Calculations on neutral interstitial tantalum (Ta_i) in C2Sn2Ta3Ti [No. 156] (32-atom cell, from the pure elements) with PET-OMat-S (machine-learned potential) yield a formation energy of 6.50 eV.
Calculations on Al8Au4BaGe [No. 99] with r²SCAN yield an electrons per atom (filled shells, Ba 5p) of 5.9, a band centre from the Fermi level (filled shells, Ba 5p) of -13.55 eV, an electrons per atom (filled shells, Au 5d) of 9.5, a band centre from the Fermi level (filled shells, Au 5d) of -6.06 eV, an electrons per atom (filled shells, Al 3p) of 2.2 and a band centre from the Fermi level (filled shells, Al 3p) of -3.81 eV.
Calculations on C9H16O5S [No. 4] with r2SCAN+rVV10 yield a formation energy of -0.40 eV per atom.
With GGA-PBEsol, we obtain for GaBAs2 [P3m1] (+2.4% biaxial strain in the (0001) plane) a lowest optical phonon at the zone centre (negative if imaginary) of 76.29 cm⁻¹.
With r²SCAN, we obtain for Hf2Pt9Ta [No. 123] a field gradient Vzz (Hf) of -0.17 ×10²¹ V/m², a field gradient's asymmetry (Hf) of 0.00, a quadrupole coupling size (Hf) of 13.9 MHz, a highest NQR line (Hf) of 2.98 MHz, a field gradient Vzz (Ta) of 6.59 ×10²¹ V/m² and a field gradient's asymmetry (Ta) of 0.00.
Calculations on OTl2 [No. 164] with HSE yield an assured complexity factor of the holes in HSE06 of 19.9, an assured density-of-states mass of the holes in HSE06 of 1.81 mₑ, a complexity factor of the electrons in HSE06 of 8.4, an electron mass in HSE06, in the lightest direction of 0.17 mₑ, an electron mass in HSE06, in the heaviest direction of 0.41 mₑ and a least vertical distance from the electrons' band to the next, near its edge, in HSE06 of 2.3 eV.
Calculations on Nb2Pd9Pt [No. 123] with r²SCAN yield a unscreened plasma energy of free electrons of 3.50 eV, a least unscreened plasma energy over polarisations of 2.05 eV, a lowest plasmon of 8.64 eV, a plasmonic quality −ε1/ε2 at 633 nm of 0.10, a sunlight absorbed by an opaque piece of 35 % and a daylight through a 10 nm film of 12 %.
Calculations on In3S6Sc [No. 156] with r2SCAN+rVV10 yield a density of 4.14 g/cm³, an energy above competing phases of 14 meV/atom and a cohesive energy of 4.18 eV/atom.
Calculations on Cl4Fr2Pb [No. 139] with HISS yield a theoretical band gap of 3.66 eV.
Calculations on ordered In0.25Al0.75As [No. 121] with HSE yield a highest zone-centre vibration of the computed cell of 374.7 cm⁻¹.
With r²SCAN, we obtain for ordered Hf0.5Zr0.5Ta2 [No. 216] a field gradient Vzz (Hf) of 0.00 ×10²¹ V/m², a field gradient Vzz (Zr) of 0.00 ×10²¹ V/m², a field gradient Vzz (Ta) of 4.82 ×10²¹ V/m², a field gradient's asymmetry (Ta) of 0.00, a quadrupole coupling size (Ta) of 369 MHz and a highest NQR line (Ta) of 79.1 MHz.
Calculations on Hf2V9Zr [No. 166] with r²SCAN yield a formation energy of 0.08 eV per atom.
Calculations on Mg on Cu's site in NdCuS2 [P21/c] (in the growth that favours it most) with r2SCAN with HSE06 band edges yield a formation energy with Fermi level in mid gap of 1.05 eV.
With r2SCAN+U shifted to the HSE06 gap, we obtain for Cl4TlU [No. 15] an onset of direct absorption at 10 per μm of 0.84 eV and an efficiency of an ideal solar cell 0.5 μm thick by direct absorption of 24.3 %.
Calculations on BaHfN2 [No. 122] with HSE yield a theoretical least direct gap of 3.11 eV, a theoretical band gap with spin-orbit coupling of 3.04 eV and a theoretical least direct gap with spin-orbit coupling of 3.04 eV. Measurements on BaHfN2 (P4/nmm) find a smallest direct gap of 2.18 eV (298 K, diffuse reflectance) and a band gap of 2.17 eV (polycrystal, optical absorption edge).
Calculations on Bi2ClO4Tb [No. 123] with r2SCAN shifted to the HSE06 gap yield a refractive index at 589 nm (across c) of 2.33 and a refractive index at 589 nm (along c) of 2.25.
Calculations on BaO2Zn [No. 152] with DD-RSH-CAM with spin-orbit coupling yield a theoretical band gap of 5.47 eV.
Calculations on HfN4NbY2 [No. 10] with r²SCAN yield a volume of 12.6 Å³ per atom.
With r²SCAN, we obtain for Ta2V11 [R-3m] a net spin moment (with spin-orbit coupling) of 0.27 μB per formula unit.
With r²SCAN, we obtain for Na3S8Sc3Zr [No. 166] a quadrupole coupling size (Sc) of 0.734 MHz, a highest NQR line (Sc) of 0.152 MHz, a field gradient Vzz (Zr) of 0.81 ×10²¹ V/m², a field gradient's asymmetry (Zr) of 0.00, a quadrupole coupling size (Zr) of 3.47 MHz and a highest NQR line (Zr) of 1.04 MHz.
With r²SCAN, we obtain for a (001) slab of Al3AuLa [No. 107] (top layer La, then Al and, on the other side, top layer Au, then 2 Al) a mean surface energy of 1.47 J/m² and a mean tensile surface stress averaged over directions of 0.2 N/m.
Calculations on Gd2Mo2O7 [No. 12] with CHGNet 0.3.0 (machine-learned potential) yield a lowest optical phonon at the zone centre (negative if imaginary) of 53.04 cm⁻¹.
With r2SCAN+rVV10 shifted to the HSE06 gap, we obtain for CsTaH2Cl8 [P-1] an onset of direct absorption at 1 per μm of 4.15 eV, a theoretical onset above band gap of 0.18 eV, an onset of direct absorption at 10 per μm of 4.30 eV, a direct absorption at 589 nm of 0.00 per μm and an efficiency of an ideal solar cell 0.5 μm thick by direct absorption of 0.0 %.
Calculations on BiGe4Ni2Y4 [No. 12] with r²SCAN yield a reflectance (450 nm) of 45 %, a reflectance (550 nm) of 49 %, a reflectance (633 nm) of 51 % and a reflectance (650 nm) of 51 %.